monoclinic lutetium hafnate (C2/m) by DFT-r2SCAN -> unit-cell parameter a 6.794 Å, b 9.331 Å, unit-cell parameter c 5.502 Å, density 7.919 g cm⁻³, average nearest-neighbour interatomic distance 1.999 Å, β angle of the conventional unit cell 100.0 deg; vs experiment: Lu2Hf2O7 (disordered fluorite, Fm-3m): density 9.4 g/cm³ (approximate value)
BiNbO4 (P-1), Zn substituting for Bi (6-fold site), 1 in 4 by DFT-HSE06 -> unit-cell parameter a 5.449 Å, b 7.731 Å, unit-cell parameter c 7.691 Å, ⟨d_NN⟩ (dopant site, 6-fold coordination) 2.352 Å, relative change in volume per atom -3.974 %
rhombohedral AgCuF6 (R-3) by DFT-PBEsol -> unit-cell parameter a 5.243 Å, unit-cell parameter c 13.53 Å, density 4.414 g cm⁻³, average nearest-neighbour interatomic distance 1.900 Å, minimum atomic pair distance r_min 1.880 Å
triclinic AsGaS3Se (P1) by DFT-r2SCAN -> unit-cell parameter a 5.683 Å, b 5.795 Å, unit-cell parameter c 6.079 Å, density 3.508 g cm⁻³, average nearest-neighbour interatomic distance 2.228 Å
brucite magnesium hydroxide by r²SCAN+rVV10 -> unit-cell parameter a 3.134 Å, unit-cell parameter c 4.612 Å; vs experiment: a = 3.15, c = 4.783 Å (brucite, trigonal, 300 K, synchrotron powder X-ray diffraction)
orthorhombic GaIn4P4Sb (Imm2), at 4.5 GPa by DFT-HSE06 -> unit-cell parameter a 4.109 Å, b 4.111 Å, unit-cell parameter c 29.23 Å, density 5.209 g cm⁻³, average nearest-neighbour interatomic distance 2.494 Å, minimum distance from Sb to its nearest neighbors 2.703 Å
tetragonal iridium oxide (P42/mnm) by DFT-r2SCAN -> unit-cell parameter a 4.487 Å, unit-cell parameter c 3.162 Å; vs experiment: a = 4.49, c = 3.14 Å (rutile)
monoclinic AgBaSn (C2) by DFT-r2SCAN -> unit-cell parameter a 9.630 Å, b 8.699 Å, unit-cell parameter c 5.088 Å, density 6.679 g cm⁻³, average nearest-neighbour interatomic distance 3.117 Å, average distance between Ba and its 12 nearest neighbours 3.599 Å
tetragonal gallium vanadate (I-4) by DFT-PBEsol -> unit-cell parameter a 5.507 Å, unit-cell parameter c 8.072 Å, density 2.505 g cm⁻³, average nearest-neighbour interatomic distance 1.724 Å
tetragonal NbSeTa (P4mm), P4mm order with 54% unlike pairs by r²SCAN+D3(BJ) -> unit-cell parameter a 3.375 Å, unit-cell parameter c 9.850 Å, density 10.44 g cm⁻³, average nearest-neighbour interatomic distance 2.714 Å
alpha-diniobium carbide (Pnma) by revTPSS -> unit-cell parameter a 10.915 Å, b 3.080 Å, unit-cell parameter c 4.966 Å
tetragonal CoErIn5 (P4/mmm), Pd incorporated on the Co sublattice, 1 in 4 by DFT-PBEsol -> unit-cell parameter a 4.536 Å, unit-cell parameter c 7.388 Å, ⟨d_NN⟩ (dopant site, 8-fold coordination) 2.756 Å, relative change in volume per atom 1.570 %
rhombohedral Au3BiSn3 (R-3) by DFT-r2SCAN -> unit-cell parameter a 8.242 Å, unit-cell parameter c 18.85 Å, density 10.38 g cm⁻³, average nearest-neighbour interatomic distance 2.790 Å, minimum atomic pair distance r_min 2.746 Å
monoclinic SeTe7W4 (Pm), +0.8% uniaxial strain along [100] by r²SCAN+rVV10 -> unit-cell parameter a 6.133 Å, b 3.508 Å, unit-cell parameter c 14.14 Å, density 9.320 g cm⁻³, average nearest-neighbour interatomic distance 2.681 Å, minimum distance from Te to its nearest neighbors 2.719 Å
rhombohedral SiSn (R-3m) by DFT-r2SCAN -> unit-cell parameter a 4.254 Å, unit-cell parameter c 41.66 Å, density 4.480 g cm⁻³, average nearest-neighbour interatomic distance 2.541 Å
cubic As2Cd4I3 (Pa-3) by DFT-r2SCAN -> unit-cell parameter a 13.140 Å; vs experiment: a = 12.993 Å (diffraction)
orthorhombic Ca3NSb2Sc (Immm) by DFT-HSE06 -> unit-cell parameter a 4.497 Å, b 4.718 Å, unit-cell parameter c 16.02 Å, density 4.131 g cm⁻³, average nearest-neighbour interatomic distance 2.613 Å, minimum distance from Ca to its nearest neighbors 2.359 Å
tetragonal CdHgS4Zn2 (I-42m), -2% uniaxial strain along [001] by DFT-HSE06 -> unit-cell parameter a 5.678 Å, unit-cell parameter c 11.22 Å, density 5.249 g cm⁻³, average nearest-neighbour interatomic distance 2.410 Å, minimum distance from S to its nearest neighbors 2.368 Å, d_max from S to its first coordination shell 2.545 Å
Pt7Ni (Fm-3m), no spin by DFT-PBEsol -> unit-cell parameter a 7.748 Å, density 20.34 g cm⁻³, average nearest-neighbour interatomic distance 2.739 Å
orthorhombic germanium monosulfide (Amm2), Sn incorporated on the Ge sublattice (4-fold site), 1 in 12 by r²SCAN+rVV10 -> unit-cell parameter a 3.592 Å, b 8.936 Å, unit-cell parameter c 8.153 Å, ⟨d_NN⟩ (dopant site, 4-fold coordination) 2.711 Å, relative change in volume per atom 2.145 %
monoclinic copper(I) telluride (C2/m) by rVV10 -> unit-cell parameter a 7.967 Å, b 3.955 Å, unit-cell parameter c 7.572 Å, density 7.194 g cm⁻³, average nearest-neighbour interatomic distance 2.570 Å, β angle of the conventional unit cell 99.73 deg; vs experiment: Cu2Te (hexagonal, P6/mmm): density 7.27 g/cm³
cubic AgY (Pm-3m) by PBE+D3 -> unit-cell parameter a 3.592 Å; vs experiment: a = 3.62 Å (CsCl type, 298 K)
AlCl6In, S incorporated on the Cl sublattice in a sheet, 1 in 24 by DFT-HSE06 -> unit-cell parameter a 6.267 Å, vertical distance between the top and bottom atoms 2.851 Å, ⟨d_NN⟩ (dopant site, 2-fold coordination) 2.461 Å, ΔA_atom/A_atom 0.006 %
orthorhombic Pb2Si3Sn3 (Amm2), at 3 GPa by DFT-r2SCAN -> unit-cell parameter a 4.313 Å, b 8.602 Å, unit-cell parameter c 12.42 Å, density 6.163 g cm⁻³, average nearest-neighbour interatomic distance 2.552 Å, minimum distance from Sn to its nearest neighbors 2.595 Å